DFT results

Formula & Symmetry & System & measured & Method & Volume [Å³ per atom] \\
\hline
CaCdF$_4$ & R$\bar{3}$m & - & - & r2SCAN & 13.2 \\
ScIn$_3$N$_4$ & Pm$\bar{3}$m & - & - & PET-OMAD-S (machine-learned potential) & 12.3 \\
YAg$_2$ & P6/mmm & - & - & r2SCAN & 22.0 \\
zincblende aluminum antimonide & - & biaxially strained by +3% in the (001) plane & unstrained AlSb (F-43m): volume 28.86 Å³/atom (diffraction) & r2SCAN & 30.4 \\
Na$_2$BaMg(CO$_3$)$_2$F$_2$ & P$\bar{3}$m1 & - & - & HSE06 & 12.3 \\
Na$_4$NbS$_2$F$_3$ & R3m & - & - & HSE06+D3 & 14.0 \\
Rb$_2$PdF$_6$ & Fm$\bar{3}$m & - & volume 17.48 Å³/atom (diffraction) & PBEsol & 17.4 \\
calcium nitride hydride & R$\bar{3}$m & - & Ca2NH (Fd-3m): volume 16.28 Å³/atom (293 K, diffraction) & PET-OMAD-S (machine-learned potential) & 15.6 \\
Tl2PbF4 & I4/mmm & - & - & PBE & 23.4 \\
Zr$_{10}$ReSb$_5$ & I422 & - & - & r2SCAN & 21.9 \\
Na$_5$Si(PO$_4$)$_3$ & R32 & - & - & r2SCAN & 11.2 \\
BaSrPtH$_6$ & Pbam & - & - & r2SCAN & 13.2 \\
Lu6NiCu5Si6 & P-62m & - & - & r2SCAN & 17.3 \\
ScInN$_2$ & R3m & at p = 5 GPa & - & PET-MAD-S 1.6 (machine-learned potential) & 14.6 \\
uranyl metavanadate & Pban & - & UV2O8 (Pnma): volume 15.90 Å³/atom (diffraction) & r2SCAN+rVV10 & 12.7 \\
B2AsSb & R3m & - & - & PET-OMAD-S (machine-learned potential) & 15.7 \\